tetragonal CoSe; r2SCAN; volume: 20 Å³/atom [experiment: CoSe (P63/mmc): volume 15.12 Å³/atom (diffraction)]
MnRbCsF$_6$ in F-43m; r2SCAN+U (remark: the magnetic order is undecided); magnetic moment: 0.3 μB/atom
UHg$_2$O$_4$ in Cmmm; r2SCAN+rVV10; formation energy: -1.9 eV/atom
KO$_3$Br in R3m; r2SCAN (remark: without LO-TO splitting); highest zone-center phonon: 792 cm-1
LaHBr in R-3m; vdW-DF-cx; exfoliation energy: 14.3 meV/Å²
BeMnAl2O6 in P-1; r2SCAN+U; bulk modulus: 224 GPa
InLu$_3$O$_6$ in Ia-3; r2SCAN; calculated band gap: 2.7 eV
CsCl-type YMg, [110] axis strained uniaxially by +2.4%; MEAM (force field); lowest optical phonon at the zone centre (negative if imaginary): 146.7 cm⁻¹
Fe$_2$Mn in P-3m1, (0001)-oriented surface, slab thickness = 7.1 Å; PBE (remark: doubtful); density of states within about 0.2 eV of the Fermi level: 1.331 states/eV per atom; spin polarisation near the Fermi level: -8.82 %; largest spin moment on one atom: 2.809 μB
BaAl$_2$O$_7$B$_2$ in R32; r2SCAN; volume: 15 Å³/atom
VZr$_2$CN$_2$ in P3m1, using the Ti$_2$VCN$_2$ cell parameters; r2SCAN; density of states within about 0.2 eV of the Fermi level: 0.305 states/eV per atom; Drude plasma energy (mean over directions): 5.455 eV; Drude plasma energy (in the basal plane): 5.326 eV; Drude plasma energy (along c): 5.706 eV; resistivity times mean free path, ρλ (mean over directions): 10.52 10⁻¹⁶ Ω m²; resistivity times mean free path, ρλ (in the basal plane): 10.52 10⁻¹⁶ Ω m²
PtRh$_3$P$_2$ in P-4m2; linear response in PBEsol; electron-phonon coupling λ: 0.11
Be$_2$MgN$_2$ in P-3m1; r2SCAN; density: 3.09 g/cm³; energy above competing phases: -93 meV/atom; cohesive energy: 4.99 eV/atom
2H-C (thickness 20 µm, doping 4E15 cm⁻³); Golden-rule ionisation rates on PBE orbitals with energies corrected to HSE06; holes' ionisation threshold: 7.91 eV
ordered Ge$_{0.25}$Si$_{0.75}$ in P-4m2; PBEsol; shear modulus (Hill average): 59.65 GPa; Young's modulus (Hill average): 145.8 GPa; elastic constant C11: 175.6 GPa; elastic constant C12: 29.76 GPa; elastic constant C13: 57.39 GPa
ThZnAsN in P4/nmm; r2SCAN+D4; density: 8.59 g/cm³; energy above competing phases: -173 meV/atom